Computed values

Mg$_3$NBi (Pm-3m) was studied in PET-OMAD-S (machine-learned potential), where its linear CTE α$_{avg}$ (300 K) equals 14.52 ppm/°C, its Grüneisen coefficient at a temperature of 300 K equals 1.524, its heat capacity at constant pressure (300 K) equals 112.70 J/(mol K) and its S(298.15 K) equals 137.60 J/(mol K).

Within PBEsol+DMFT, HfTi$_2$O (Cmmm) is found to have a linear specific heat coefficient γ of 5.820 mJ/(mol K²).

Within r²SCAN, Nb$_3$V$_8$Ru (R3m) is found to have a hull distance of 91 meV per atom, a cohesive energy of the solid of 5.31 eV per atom, a DOS at E$_F$ of 0.56 per eV per atom, an unrenormalised electronic heat capacity coefficient of 16.0 mJ/(mol K²) and a mass density of 7.43 g/cm³.

Within PBEsol+DMFT, the (11-20) surface of RuPt (P-6m2) (4.1 Å film) is found to have a linear specific heat coefficient γ of 14.352 mJ/(mol K²).

AlSc2In (P4/mmm) was studied in GGA-PBEsol, where its linear CTE α$_{avg}$ (300 K) equals 13.20 ppm/°C, its Grüneisen coefficient at a temperature of 300 K equals 1.556, its heat capacity at constant pressure (300 K) equals 97.68 J/(mol K) and its S(298.15 K) equals 129.48 J/(mol K).

Within r²SCAN+rVV10, amorphous tantalum lead oxide (Pb/(Ta+Pb) = 0.2) (remark: a learned potential made the glass) is found to have a vibrational entropy at 300 K of 2.74 k_B per atom and a zero-point energy of 67.2 meV per atom.

Within r²SCAN, AlB2-type MgB$_2$ (P6/mmm) is found to have a specific heat c at T = 300 K of 1.09 kJ/(kg K) and an electronic part of the specific heat of 0.6 J/(mol K).

Within r²SCAN+rVV10, UTiSe$_4$ (P2/m) is found to have a hull distance of 85 meV per atom, a cohesive energy of the solid of 4.95 eV per atom, a DOS at E$_F$ of 0.41 per eV per atom, an unrenormalised electronic heat capacity coefficient of 5.76 mJ/(mol K²), a mass density of 6.36 g/cm³ and a DFT+SOC formation energy of -1.338 eV per atom.

Within r²SCAN, V$_6$Mn$_5$Si (Immm) is found to have a hull distance of 55 meV per atom, a cohesive energy of the solid of 4.33 eV per atom, a DOS at E$_F$ of 0.62 per eV per atom, an unrenormalised electronic heat capacity coefficient of 17.6 mJ/(mol K²) and a mass density of 6.33 g/cm³.

Within r²SCAN+rVV10, Na$_3$Cl (P4/mmm) is found to have a hull distance of 142 meV per atom, a cohesive energy of the solid of 2.11 eV per atom, a DOS at E$_F$ of 0.28 per eV per atom, an unrenormalised electronic heat capacity coefficient of 2.64 mJ/(mol K²) and a mass density of 1.50 g/cm³.

Mn$_2$(PO$_4$)Cl (Pna2$_1$) was studied in r²SCAN+U, where its heat capacity C$_v$ at 50 K equals 31.2 J/(mol K), its heat capacity C$_v$ at 100 K equals 76.0 J/(mol K), its heat capacity C$_v$ at 200 K equals 122.4 J/(mol K), its heat capacity C$_v$ at 298 K equals 147.2 J/(mol K), its heat capacity C$_v$ at 600 K equals 179.2 J/(mol K) and its heat capacity C$_v$ at 1000 K equals 191.2 J/(mol K).

Cs$_3$Ce$_3$PuSe$_8$ (R-3m) was studied in r²SCAN+rVV10, where its hull distance equals 13 meV per atom, its cohesive energy of the solid equals 4.65 eV per atom, its DOS at E$_F$ equals 1.09 per eV per atom, its unrenormalised electronic heat capacity coefficient equals 38.4 mJ/(mol K²), its mass density equals 5.21 g/cm³ and its DFT+SOC formation energy equals -1.936 eV per atom.

Y3AgSiS7 (P63) was studied in r²SCAN, where its phonon entropy S$_{ph}$(50 K) equals 31 J/(mol K), its phonon entropy S$_{ph}$(100 K) equals 108 J/(mol K), its phonon entropy S$_{ph}$(200 K) equals 247 J/(mol K), its phonon entropy S$_{ph}$(298 K) equals 349 J/(mol K), its phonon entropy S$_{ph}$(600 K) equals 546 J/(mol K) and its phonon entropy S$_{ph}$(1000 K) equals 696 J/(mol K).

Sc$_4$YN$_5$ (I4/m) was studied in r²SCAN, where its frequency of the lowest Γ-point optical mode (negative values denote imaginary frequencies) equals 202.9 cm-1, its linear CTE α$_{avg}$ (300 K) equals 8.151 ppm/°C, its α$_{⊥c}$(300 K) equals 7.753 ppm/°C, its linear thermal expansion coefficient parallel to the c axis at 300 K equals 8.947 ppm/°C, its Grüneisen coefficient at a temperature of 300 K equals 1.843 and its heat capacity at constant pressure (300 K) equals 196.1 J/(mol K).

Within PBEsol+DMFT, Ir$_3$Co(100) surface (Imm2) (4.0 Å thick film) is found to have a linear specific heat coefficient γ of 38.552 mJ/(mol K²).

1T-IrTe$_2$ was studied in r²SCAN with the coupling to phonons, where its r2SCAN Sommerfeld coefficient equals 8.32 mJ/(mol K²). Measurements on IrTe2 (C2/m) find a Sommerfeld coefficient of 1.8 mJ/(mol K²) (at low temperatures, from the heat capacity, on a polycrystal).

VIr$_3$ (P6$_3$/mmc) was studied in r²SCAN, where its hull distance equals 0.0 meV per atom, its cohesive energy of the solid equals 7.07 eV per atom, its DOS at E$_F$ equals 0.35 per eV per atom, its unrenormalised electronic heat capacity coefficient equals 3.32 mJ/(mol K²), its mass density equals 18.91 g/cm³ and its DFT+SOC formation energy equals -0.551 eV per atom.

La$_{12}$GeSi$_5$ (Immm) was studied in r²SCAN, where its hull distance equals 48 meV per atom, its cohesive energy of the solid equals 4.71 eV per atom, its DOS at E$_F$ equals 0.73 per eV per atom, its unrenormalised electronic heat capacity coefficient equals 31.0 mJ/(mol K²) and its mass density equals 5.82 g/cm³.

Within r²SCAN, La2CuAg (Pmn21) is found to have a hull distance of 20 meV per atom, a cohesive energy of the solid of 3.85 eV per atom, a DOS at E$_F$ of 0.51 per eV per atom, an unrenormalised electronic heat capacity coefficient of 4.84 mJ/(mol K²) and a mass density of 6.95 g/cm³.

Within r²SCAN, Ce$_2$IrPdGe$_4$ (Amm2) is found to have a hull distance of 16 meV per atom, a cohesive energy of the solid of 5.17 eV per atom, a DOS at E$_F$ of 0.62 per eV per atom, an unrenormalised electronic heat capacity coefficient of 11.68 mJ/(mol K²), a mass density of 8.82 g/cm³ and a DFT+SOC formation energy of -0.827 eV per atom.

Within PBEsol+DMFT, Ir$_3$RuO$_8$ (R-3) is found to have a linear specific heat coefficient γ of 33.80 mJ/(mol K²).

Within r²SCAN, Cr4GeAsN2 (P-6m2) is found to have a hull distance of 140 meV per atom, a cohesive energy of the solid of 4.18 eV per atom, a DOS at E$_F$ of 0.15 per eV per atom, an unrenormalised electronic heat capacity coefficient of 2.88 mJ/(mol K²) and a mass density of 6.67 g/cm³.

Eu$_2$Co$_2$O$_2$SeS (P3m1) was studied in r²SCAN, where its hull distance equals 7 meV per atom, its cohesive energy of the solid equals 5.00 eV per atom, its DOS at E$_F$ equals 0.36 per eV per atom, its unrenormalised electronic heat capacity coefficient equals 6.72 mJ/(mol K²) and its mass density equals 6.53 g/cm³.

RbOsSbO$_6$ (Imma) was studied in r²SCAN, where its hull distance equals 23 meV per atom, its cohesive energy of the solid equals 4.63 eV per atom, its DOS at E$_F$ equals 0.09 per eV per atom, its unrenormalised electronic heat capacity coefficient equals 1.89 mJ/(mol K²), its mass density equals 6.19 g/cm³ and its DFT+SOC formation energy equals -1.464 eV per atom.